Simulation summary

FeTc2F8 in P-1 / r2SCAN+U shifted to the HSE06 gap / n(0): 1.96 / high-frequency dielectric constant ε∞: 3.86 / real refractive index (589 nm): 2.08 / Δn (long-wavelength limit): 0.540 / Δn(589 nm): 0.679 / E_onset (direct absorption, α = 1/μm): 2.17 eV
CuSnF₆ in C2/c / r2SCAN shifted to the HSE06 gap / n(0): 1.48 / high-frequency dielectric constant ε∞: 2.19 / real refractive index (589 nm): 1.49 / Δn (long-wavelength limit): 0.027 / Δn(589 nm): 0.029 / Abbe number Vd: 66
MoSe2 in P-6m2 / r2SCAN+rVV10 shifted to the HSE06 gap / n(0): 3.40 / high-frequency dielectric constant ε∞: 11.5 / real refractive index (589 nm): 4.08 / Δn (long-wavelength limit): 0.824 / Δn(589 nm): 1.460 / E_onset (direct absorption, α = 1/μm): 1.90 eV; vs measured: MoSe2 (2H, P63/mmc): electronic permittivity 17.1 (in the basal plane, infrared reflectivity); MoSe2 (P63/mmc): refractive index 4.22; MoSe2 (layered, uniaxial, P63/mmc): size of the birefringence 1.44 (at 1550 nm, optically negative, spectroscopic ellipsometry)
NaCuP₂O₇ in Cc / r2SCAN shifted to the HSE06 gap / n(0): 1.99 / high-frequency dielectric constant ε∞: 3.96 / real refractive index (589 nm): 2.38 / Δn (long-wavelength limit): 0.147 / Δn(589 nm): 0.202 / E_onset (direct absorption, α = 1/μm): 2.28 eV
Ba₂GaAsTe₅ in Cmc2₁ / r2SCAN+rVV10 shifted to the HSE06 gap / n(0): 3.21 / high-frequency dielectric constant ε∞: 10.3 / real refractive index (589 nm): 4.14 / Δn (long-wavelength limit): 0.472 / Δn(589 nm): 1.340 / E_onset (direct absorption, α = 1/μm): 1.53 eV
CsK₂Cu₃As₂ in R-3m / r2SCAN+rVV10 shifted to the HSE06 gap / n(0): 2.63 / high-frequency dielectric constant ε∞: 6.93 / real refractive index (589 nm): 3.20 / Δn (long-wavelength limit): 0.127 / Δn(589 nm): 0.446 / E_onset (direct absorption, α = 1/μm): 1.95 eV
CsAu2As in Cmcm / r2SCAN+rVV10 shifted to the HSE06 gap / n(0): 2.78 / high-frequency dielectric constant ε∞: 7.74 / real refractive index (589 nm): 3.30 / Δn (long-wavelength limit): 0.794 / Δn(589 nm): 1.539 / E_onset (direct absorption, α = 1/μm): 1.67 eV
K₅Pr₄Si₄O₁₆F in I-4 / r2SCAN shifted to the HSE06 gap / n(0): 1.73 / high-frequency dielectric constant ε∞: 3.00 / real refractive index (589 nm): 1.75 / Δn (long-wavelength limit): 0.011 / Δn(589 nm): 0.011 / Abbe number Vd: 58
Sr₂ScWO₆ in R-3 / r2SCAN+U shifted to the HSE06 gap / n(0): 2.29 / high-frequency dielectric constant ε∞: 5.23 / real refractive index (589 nm): 1.94 / Δn (long-wavelength limit): 0.051 / Δn(589 nm): 0.187 / E_onset (direct absorption, α = 1/μm): 1.37 eV
Sr3CaRu2O9 in P21/c / r2SCAN shifted to the HSE06 gap / n(0): 2.35 / high-frequency dielectric constant ε∞: 5.50 / real refractive index (589 nm): 2.55 / Δn (long-wavelength limit): 0.006 / Δn(589 nm): 0.024 / E_onset (direct absorption, α = 1/μm): 2.76 eV
RuP4 in C2/c / r2SCAN shifted to the HSE06 gap / n(0): 3.79 / high-frequency dielectric constant ε∞: 14.3 / real refractive index (589 nm): 4.66 / Δn (long-wavelength limit): 0.180 / Δn(589 nm): 0.487 / E_onset (direct absorption, α = 1/μm): 1.73 eV
Sr₂NbVO₆ in C2/m / r2SCAN+U shifted to the HSE06 gap / n(0): 2.26 / high-frequency dielectric constant ε∞: 5.09 / real refractive index (589 nm): 2.43 / Δn (long-wavelength limit): 0.051 / Δn(589 nm): 0.146 / E_onset (direct absorption, α = 1/μm): 2.64 eV
rutile-type cobalt(II) fluoride / r2SCAN+U shifted to the HSE06 gap / n(0): 1.54 / high-frequency dielectric constant ε∞: 2.38 / real refractive index (589 nm): 1.55 / Δn (long-wavelength limit): 0.020 / Δn(589 nm): 0.020 / Abbe number Vd: 67; vs measured: refractive index 1.52 (at 589 nm, in the basal plane), electronic permittivity 2.25 (rutile, single crystal, in the basal plane, 300 K, infrared reflectivity)
(H₃O)HSO₄ (sulfuric acid monohydrate) in P2₁2₁2₁ / r2SCAN+rVV10 shifted to the HSE06 gap / n(0): 1.55 / high-frequency dielectric constant ε∞: 2.41 / real refractive index (589 nm): 1.56 / Δn (long-wavelength limit): 0.053 / Δn(589 nm): 0.054 / Abbe number Vd: 92
Ca(AsF6)F in P-1 / r2SCAN shifted to the HSE06 gap / n(0): 1.45 / high-frequency dielectric constant ε∞: 2.10 / real refractive index (589 nm): 1.46 / Δn (long-wavelength limit): 0.019 / Δn(589 nm): 0.020 / Abbe number Vd: 100
ZnTe (zinc telluride) in P6₃mc / r2SCAN+rVV10 shifted to the HSE06 gap / n(0): 2.72 / high-frequency dielectric constant ε∞: 7.41 / real refractive index (589 nm): 2.99 / Δn (long-wavelength limit): 0.005 / Δn(589 nm): 0.001 / E_onset (direct absorption, α = 1/μm): 2.37 eV; vs measured: ZnTe (cubic (-43m), F-43m): refractive index 2.91 (at 700 nm); ZnTe (zincblende, F-43m): electronic permittivity 7.3
OsTe2Cl12 in P-1 / r2SCAN+rVV10 shifted to the HSE06 gap / n(0): 2.19 / high-frequency dielectric constant ε∞: 4.78 / real refractive index (589 nm): 2.33 / Δn (long-wavelength limit): 0.154 / Δn(589 nm): 0.259 / E_onset (direct absorption, α = 1/μm): 1.42 eV
Cu₂FeScO₄ in P-3m1 / r2SCAN+U shifted to the HSE06 gap / n(0): 2.42 / high-frequency dielectric constant ε∞: 5.84 / real refractive index (589 nm): 2.88 / Δn (long-wavelength limit): 0.153 / Δn(589 nm): 0.209 / E_onset (direct absorption, α = 1/μm): 2.03 eV
KRhF₅ in Imma / r2SCAN shifted to the HSE06 gap / n(0): 1.66 / high-frequency dielectric constant ε∞: 2.75 / real refractive index (589 nm): 1.71 / Δn (long-wavelength limit): 0.051 / Δn(589 nm): 0.043 / E_onset (direct absorption, α = 1/μm): 3.17 eV
CaHClF₂ in P2₁/m / r2SCAN shifted to the HSE06 gap / n(0): 1.64 / high-frequency dielectric constant ε∞: 2.68 / real refractive index (589 nm): 1.65 / Δn (long-wavelength limit): 0.063 / Δn(589 nm): 0.066 / Abbe number Vd: 60
BaCr(PO₄)₂ in C2/m / r2SCAN+U shifted to the HSE06 gap / n(0): 1.99 / high-frequency dielectric constant ε∞: 3.96 / real refractive index (589 nm): 1.99 / Δn (long-wavelength limit): 0.433 / Δn(589 nm): 0.323 / E_onset (direct absorption, α = 1/μm): 1.92 eV
MgZnNiMnTi₄O₁₂ in P1 / r2SCAN+U shifted to the HSE06 gap / n(0): 2.20 / high-frequency dielectric constant ε∞: 4.84 / real refractive index (589 nm): 2.28 / Δn (long-wavelength limit): 0.136 / Δn(589 nm): 0.152 / Abbe number Vd: 19
La₂FeAlO₆ in R-3 / r2SCAN+U shifted to the HSE06 gap / n(0): 2.12 / high-frequency dielectric constant ε∞: 4.47 / real refractive index (589 nm): 2.17 / Δn (long-wavelength limit): 0.040 / Δn(589 nm): 0.043 / Abbe number Vd: 28
Bi₃ZrNbO₉ in P2₁ / r2SCAN shifted to the HSE06 gap with spin–orbit coupling / n(0): 2.33 / high-frequency dielectric constant ε∞: 5.44 / real refractive index (589 nm): 2.42 / Δn (long-wavelength limit): 0.052 / Δn(589 nm): 0.060 / Abbe number Vd: 20